## CaHg3 (Mg3Cd type, P63/mmc, Z = 2)
Measured results
cell volume: 191.3 Å³

## Cs2SeCl6 (K2PtCl6 type, Fm-3m, 36 atoms per cell)
Measured results
cell volume: 1083 Å³

## UN (NaCl type, Fm-3m, Z = 4, X-ray diffraction)
Measured results
cell volume: 117.1 Å³

## Ba2CdP4H6O16 (P21/c, Z = 2, diffraction)
Measured results
cell volume: 666.4 Å³

## Ti4MoSiB2 (tetragonal T2 (Mo5SiB2 type), out-of-plane ordered, I4/mcm, 32 atoms per cell, powder, X-ray diffraction)
Measured results
cell volume: 418.9 Å³

## SrTiO3 (cubic perovskite, Pm-3m, 5 atoms per cell, ceramic, 300 K, powder XRD)
Measured results
cell volume: 59.36 Å³

## C7H5N (Pc, 26 atoms per cell, 135 K, diffraction)
Measured results
cell volume: 278.8 Å³

## KBO2 (R-3c, hexagonal axes, Z = 18)
Measured results
cell volume: 1038 Å³